| compound | symmetry | system | observed | theory | remark | result |
|---|---|---|---|---|---|---|
| amorphous Ta56Nb44 oxide | - | - | - | r²SCAN+rVV10 | a learned potential made the glass | minimum thermal conductivity κ_min at room temperature from the Cahill model 0.75 W/(m·K); Cahill-Pohl minimum thermal conductivity at high temperature 0.80 W/(m·K); longitudinal sound velocity 4.04 km/s; transverse elastic wave velocity 2.31 km/s |
| Ta₂WSi₆ | C222 | - | - | GGA-PBEsol | - | bulk modulus B 208 GPa |
| LuSbTe₃ | R-3m | temperature: 600, bands: hse06, carriers: holes, doping: 19 | - | AMSET without the carriers' screening of phonons (r²SCAN's bands fitted to HSE06's, with spin-orbit coupling) | - | S (AMSET, p = 10¹⁹ cm⁻³, T = 600 K) 391 uV/K; AMSET-calculated p-type power factor maximized over carrier concentration at 600 K 9.6 μW/(cm K²); AMSET best-axis power factor S²σ at optimal hole doping at 600 K 14.4 μW/(cm K²); AMSET peak σS² along the most favorable axis divided by σS² along the least favorable axis at equal p-type doping and 600 K 39.9; figure of merit zT at 600 K and optimal hole doping, using an assumed value of κ_l 0.45 |
| NbNi₂ | I4/mmm | (001)-oriented surface, film thickness 3.9 Å | - | LDA | - | mean density of states in a window of roughly ±0.2 eV centred on E_F 1.589 states/eV per atom |
| Na₂ZnSn₃ | Cm | - | - | r²SCAN | - | interband contribution to ε_2 at 3 eV 17; interband contribution to ε_2 at 5 eV 4.4 |
| Y2PtSe | Cmcm | - | - | r²SCAN | - | interband contribution to ε_2 at 0.5 eV 63; interband contribution to ε_2 at 0.75 eV 20; interband contribution to ε_2 at 1 eV 10; interband contribution to ε_2 at 1.25 eV 8.2; interband contribution to ε_2 at 1.5 eV 7.4; interband contribution to ε_2 at 2 eV 6.5 |
| Mn2Au8Zn | C2/m | - | - | r²SCAN | - | V_zz at the Mn nucleus -0.59 ×10²¹ V/m²; asymmetry parameter of the electric field gradient at Mn 0.80; magnitude of C_Q(Mn) 4.72 MHz; frequency of the uppermost Mn NQR line 1.29 MHz; V_zz at the Zn nucleus 1.14 ×10²¹ V/m²; asymmetry parameter of the electric field gradient at Zn 0.23 |
| Fm-3m Cu(100) on Pm-3m BaSnO₃(100) | - | - | - | r²SCAN+rVV10 | this method failed a lab check: work of separation | work of separation (WoS) 1.86 J m⁻² |
| β-HBO₂ | - | - | density 2.044 g/cm³ (β (monoclinic)) | r²SCAN+rVV10 | - | distance to the convex hull 0.0 meV atom⁻¹; cohesive energy of the solid 5.62 eV atom⁻¹; crystallographic density D_x 2.17 g/cc |
| BSe | - | two-dimensional crystal, 180°-twisted bilayer, Se-on-B stacking | - | LDA | - | interlayer binding energy of the bilayer 0.120 J m⁻² |
| Sr2CuN | Cmcm | - | - | r²SCAN | - | real part of the dielectric function at 633 nm 1.8; imaginary part of the relative permittivity at 633 nm 12 |
| AlGeP | P3m1 | - | - | r²SCAN | - | average phonon frequency of the Al atoms 302 cm⁻¹; average phonon frequency of the Ge atoms 195 cm⁻¹; average phonon frequency of the P atoms 301 cm⁻¹ |
| GaSe | Iba2 | - | GaSe (P63/mmc): volume 24.13 Å³/atom (diffraction) | vdW-DF-cx | - | mean atomic volume 22.4 Å^3/atom |
| YScUO₆ | P-31c | - | - | r²SCAN shifted to the HSE06 gap | - | refractive index in the long-wavelength limit 2.03; high-frequency dielectric constant ε_∞ 4.13; n(589 nm) 2.08; birefringence in the long-wavelength limit 0.151; Δn at 589 nm 0.163; Abbe number 30 |
| monoclinic HfO2 | P21/c | N on O's site next to Y on Hf's site | - | HSE | N_O(+5) may not be converged | complex binding energy ((N_O-Y_Hf)•••• formed from N_O••••• + Y_Hf′, > 0 is attractive) 1.40 eV |
| FeNi7B4 | Cmm2 | +1.5% shear strain between [001] and [010] | - | GGA-PBEsol | - | average nearest-neighbour interatomic distance 2.105 Å; minimum first-shell distance around Ni 2.096 Å; maximum distance from Ni to its first-shell neighbors 2.690 Å |
| perovskite YMnO₃ | - | - | YMnO3 (P63cm): optical gap 1.35 eV (powder, absorption edge) | HSE | - | calculated energy gap 1.92 eV |
| Si | - | Zn migration by the interstitial mechanism, diamond-cubic, charge 0 | - | r²SCAN | - | migration energy for three-dimensional diffusion 0.89 eV |
| Ba2CaMoO6 | Fm-3m | electrons | - | r²SCAN + SOC | - | 600 K Seebeck coefficient when doped to 1e+18 carriers per cubic centimeter -693 uV/K; 600 K Seebeck coefficient when doped to 1e+19 carriers per cubic centimeter -494 uV/K; 600 K Seebeck coefficient when doped to 1e+20 carriers per cubic centimeter -299 uV/K; 600 K Seebeck coefficient when doped to 1e+21 carriers per cubic centimeter -126 uV/K |
| K3BP2 | C2/c | holes | - | HSE06 + SOC | - | 900 K Seebeck coefficient when doped to 1e+18 carriers per cubic centimeter 749 uV/K; 900 K Seebeck coefficient when doped to 1e+19 carriers per cubic centimeter 551 uV/K; 900 K Seebeck coefficient when doped to 1e+20 carriers per cubic centimeter 354 uV/K; 900 K Seebeck coefficient when doped to 1e+21 carriers per cubic centimeter 167 uV/K |
| single-layer HfS₂/Cu(111) | - | - | - | r²SCAN+rVV10 | - | unrelaxed work of separation W_sep 0.943 J m⁻²; monolayer–substrate separation 2.276 Å; WF of the contact 4.975 eV; ΔE_vac on adding the sheet 0.027 eV |
| Al2SeSCl2 | Cm | - | - | r²SCAN+rVV10 | - | VB1–VB2 splitting 0.13 eV |
| NiPd₃Cu₂ | P-3m1 | u: 5.0, j: 0.1, double counting: fixed, bands: pbesol, kelvin: 600 | - | PBEsol+DMFT at 600 K with U = 5 eV, J = 0.1 eV and a fixed double counting, paramagnetic | - | gap in the paramagnetic DMFT spectral function 0.0 eV; largest long-time local moment (z component, paramagnetic DMFT) 0.71 μB; largest equal-time local moment along one axis in DMFT 1.04 μB |
| Y₃ONS₂ | C2/m | - | - | r²SCAN | - | elastic constant C46 4.7 GPa |
| Hg₂PdF₈ | C2/m | - | - | HSE | - | calculated smallest direct band-gap energy E_g,dir 3.32 eV; calculated band gap including spin-orbit coupling 3.16 eV; calculated E_g^dir (with SOC) 3.23 eV |
| Cu₂ScInO₄ | P-3m1 | substitutional magnesium impurity at the scandium site (MgSc) | - | r²SCAN with HSE06 band edges | further charges may be stable | ε(0/-) − E_v 0.35 eV; E_c − ε(0/-) 1.76 eV |
| C₁₇H₁₅N₃ | P-1 | - | - | r²SCAN+rVV10 | - | distance to the convex hull 178 meV atom⁻¹; cohesive energy of the solid 5.16 eV atom⁻¹; crystallographic density D_x 1.40 g/cc |
| CsPu2O6 | P-1 | - | - | r²SCAN+U | - | net magnetization 0.33 T |
| SrLa₄ | I4/mmm | substitutional europium impurity at the strontium site (EuSr), 1 of 5 replaced | - | HSEsol | doubtful: the cells may be in different spin or electronic states, so their differences needn't come from the stated change | mean density of states in a window of roughly ±0.4 eV centred on E_F 1.135 states/eV per atom |
| PdPt₂Ag | R-3m | - | - | r²SCAN | - | calculated energy gap 0.00 eV |
| ordered Hf₀.₅Zr₀.₅Pt₃ | P6₃/mmc | - | - | r²SCAN | - | elastic constant C11 408 GPa; elastic constant C12 172 GPa; elastic constant C13 159 GPa; elastic constant C33 418 GPa; elastic constant C44 96.5 GPa |
| Ba₂PdGa₄Ge₃ | P-4m2 | - | - | r²SCAN | - | V_zz at the Ba nucleus -3.99 ×10²¹ V/m²; asymmetry parameter of the electric field gradient at Ba 0.36; magnitude of C_Q(Ba) 22.8 MHz; frequency of the uppermost Ba NQR line 11.6 MHz; V_zz at the Pd nucleus -3.70 ×10²¹ V/m²; asymmetry parameter of the electric field gradient at Pd 0.00 |